We ran r²SCAN on La3Ag3Zn (C2/m) and found that its energy above hull is 26 meV/atom, its cohesive energy is 3.40 eV/atom, its states at Fermi level is 0.87 per eV per atom, its unenhanced Sommerfeld coefficient is 14.35 mJ/(mol K²) and its density is 7.17 g/cm³.

When tetragonal CaIn2Bi5 (No. 139) is calculated with r²SCAN+rVV10, the energy above hull is 119 meV/atom, the cohesive energy is 2.68 eV/atom, the states at Fermi level is 0.63 per eV per atom, the unenhanced Sommerfeld coefficient is 11.84 mJ/(mol K²), the density is 9.25 g/cm³ and the formation energy with spin-orbit coupling is -0.164 eV/atom.

When orthorhombic YAuZn2 (No. 63) is calculated with r²SCAN, the energy above hull is 13 meV/atom, the cohesive energy is 3.21 eV/atom, the states at Fermi level is 0.59 per eV per atom, the unenhanced Sommerfeld coefficient is 5.60 mJ/(mol K²), the density is 9.22 g/cm³ and the formation energy with spin-orbit coupling is -0.608 eV/atom.

When MgCuIn (P-62m) is calculated with r²SCAN, the energy above hull is 30 meV/atom, the cohesive energy is 2.77 eV/atom, the states at Fermi level is 0.28 per eV per atom, the unenhanced Sommerfeld coefficient is 2.01 mJ/(mol K²) and the density is 6.20 g/cm³.

We ran r²SCAN on monoclinic BaSn3Ge (No. 8) and found that its energy above hull is 121 meV/atom, its cohesive energy is 3.44 eV/atom, its states at Fermi level is 0.36 per eV per atom, its unenhanced Sommerfeld coefficient is 4.25 mJ/(mol K²), its density is 6.14 g/cm³ and its formation energy with spin-orbit coupling is -0.296 eV/atom.

We ran r²SCAN on orthorhombic VNiB3 (No. 63) and found that its energy above hull is 0.0 meV/atom, its cohesive energy is 6.15 eV/atom, its states at Fermi level is 0.37 per eV per atom, its unenhanced Sommerfeld coefficient is 4.30 mJ/(mol K²) and its density is 6.02 g/cm³.

We ran r²SCAN on tetragonal ScCo4Sn4Ge2 (No. 121) and found that its energy above hull is 84 meV/atom, its cohesive energy is 4.11 eV/atom, its states at Fermi level is 0.44 per eV per atom, its unenhanced Sommerfeld coefficient is 11.4 mJ/(mol K²), its density is 8.04 g/cm³ and its formation energy with spin-orbit coupling is -0.131 eV/atom.

Measurements on AuSb2 (Pa-3) find a formation enthalpy of -4.65 kcal/mol, or -0.0672 eV/atom (298 K). Measurements on AuSb2 (aurostibite, pyrite type, Pa-3) find a density of 9.98 g/cm³ (synthetic material). We ran r²SCAN+rVV10 on orthorhombic AuSb2 (No. 58) and found that its energy above hull is 25 meV/atom, its cohesive energy is 3.16 eV/atom, its states at Fermi level is 0.44 per eV per atom, its unenhanced Sommerfeld coefficient is 3.09 mJ/(mol K²), its density is 9.33 g/cm³ and its formation energy with spin-orbit coupling is -0.044 eV/atom.

When hexagonal PdIn6Bi2 (No. 189) is calculated with r²SCAN+rVV10, the energy above hull is 72 meV/atom, the cohesive energy is 2.94 eV/atom, the states at Fermi level is 0.39 per eV per atom, the unenhanced Sommerfeld coefficient is 8.37 mJ/(mol K²), the density is 8.58 g/cm³ and the formation energy with spin-orbit coupling is -0.108 eV/atom.

When tetragonal Ni12Zn3Ga (No. 123) is calculated with r²SCAN, the energy above hull is 18 meV/atom, the cohesive energy is 4.09 eV/atom, the states at Fermi level is 0.63 per eV per atom, the unenhanced Sommerfeld coefficient is 23.8 mJ/(mol K²) and the density is 9.12 g/cm³.

When SrNi6Zn6 (Immm) is calculated with r²SCAN, the energy above hull is 66 meV/atom, the cohesive energy is 3.14 eV/atom, the states at Fermi level is 0.50 per eV per atom, the unenhanced Sommerfeld coefficient is 15.3 mJ/(mol K²) and the density is 7.83 g/cm³.

When Ti6In2P (P-62m) is calculated with r²SCAN, the energy above hull is 21 meV/atom, the cohesive energy is 4.56 eV/atom, the states at Fermi level is 0.60 per eV per atom, the unenhanced Sommerfeld coefficient is 12.78 mJ/(mol K²) and the density is 5.73 g/cm³.

We ran r²SCAN on orthorhombic ZrAgSn (No. 62) and found that its energy above hull is 90 meV/atom, its cohesive energy is 4.25 eV/atom, its states at Fermi level is 0.38 per eV per atom, its unenhanced Sommerfeld coefficient is 2.70 mJ/(mol K²), its density is 8.47 g/cm³ and its formation energy with spin-orbit coupling is -0.308 eV/atom.

Measurements on AgInSe2 (I-42d) find a cohesive energy of 3.122 eV per atom (heat of atomization). Measurements on AgInSe2 (chalcopyrite, I-42d) find a density of 5.81 g/cm³ (X-ray). When rhombohedral AgInSe2 (No. 166) is calculated with r²SCAN, the energy above hull is 66 meV/atom, the cohesive energy is 3.05 eV/atom, the states at Fermi level is 0.15 per eV per atom, the unenhanced Sommerfeld coefficient is 1.36 mJ/(mol K²) and the density is 7.00 g/cm³.

We ran r²SCAN on Fe2Ni6Ga (C2/m) and found that its energy above hull is 45 meV/atom, its cohesive energy is 4.60 eV/atom, its states at Fermi level is 0.72 per eV per atom, its unenhanced Sommerfeld coefficient is 15.21 mJ/(mol K²) and its density is 8.85 g/cm³.

Experiment gives Cr2B (Fddd) a Sommerfeld coefficient of 11.1 mJ/(mol K²) (from 2 to 10 K, from the heat capacity, on a polycrystal) and a density of 6.53 g/cm³ (orthorhombic, calculated from the unit cell). When orthorhombic Cr2B (No. 70) is calculated with r²SCAN, the energy above hull is 58 meV/atom, the cohesive energy is 4.61 eV/atom, the states at Fermi level is 0.45 per eV per atom, the unenhanced Sommerfeld coefficient is 3.18 mJ/(mol K²) and the density is 6.74 g/cm³.

We ran r²SCAN+rVV10 on CuTe2 (Pnnm) and found that its energy above hull is 24 meV/atom, its cohesive energy is 3.07 eV/atom, its states at Fermi level is 0.50 per eV per atom, its unenhanced Sommerfeld coefficient is 3.54 mJ/(mol K²), its density is 7.18 g/cm³ and its formation energy with spin-orbit coupling is -0.021 eV/atom.

When tetragonal FeCoIr2Be2Si2 (No. 115) is calculated with r²SCAN, the energy above hull is 9 meV/atom, the cohesive energy is 5.63 eV/atom, the states at Fermi level is 0.17 per eV per atom, the unenhanced Sommerfeld coefficient is 3.28 mJ/(mol K²), the density is 11.12 g/cm³ and the formation energy with spin-orbit coupling is -0.553 eV/atom.

When orthorhombic NbPdP2 (No. 62) is calculated with r²SCAN, the energy above hull is 27 meV/atom, the cohesive energy is 5.10 eV/atom, the states at Fermi level is 0.22 per eV per atom, the unenhanced Sommerfeld coefficient is 2.08 mJ/(mol K²) and the density is 7.23 g/cm³.

We ran r²SCAN on tetragonal CeThPt6 (No. 123) and found that its energy above hull is 3 meV/atom, its cohesive energy is 6.58 eV/atom, its states at Fermi level is 0.63 per eV per atom, its unenhanced Sommerfeld coefficient is 12.00 mJ/(mol K²), its density is 17.45 g/cm³ and its formation energy with spin-orbit coupling is -1.037 eV/atom.

When tetragonal SrRuZnP (No. 129) is calculated with r²SCAN, the energy above hull is 105 meV/atom, the cohesive energy is 3.91 eV/atom, the states at Fermi level is 0.44 per eV per atom, the unenhanced Sommerfeld coefficient is 4.20 mJ/(mol K²) and the density is 5.35 g/cm³.

We ran r²SCAN on orthorhombic ScZr2Al (No. 63) and found that its energy above hull is 40 meV/atom, its cohesive energy is 5.01 eV/atom, its states at Fermi level is 1.04 per eV per atom, its unenhanced Sommerfeld coefficient is 9.80 mJ/(mol K²) and its density is 5.00 g/cm³.

When orthorhombic La3Rh3Ga2 (No. 63) is calculated with r²SCAN, the energy above hull is 44 meV/atom, the cohesive energy is 5.04 eV/atom, the states at Fermi level is 0.48 per eV per atom, the unenhanced Sommerfeld coefficient is 8.96 mJ/(mol K²) and the density is 8.09 g/cm³.

We ran r²SCAN on hexagonal Zr6MnAu2 (No. 189) and found that its energy above hull is 92 meV/atom, its cohesive energy is 5.17 eV/atom, its states at Fermi level is 0.95 per eV per atom, its unenhanced Sommerfeld coefficient is 20.25 mJ/(mol K²), its density is 8.97 g/cm³ and its formation energy with spin-orbit coupling is -0.288 eV/atom.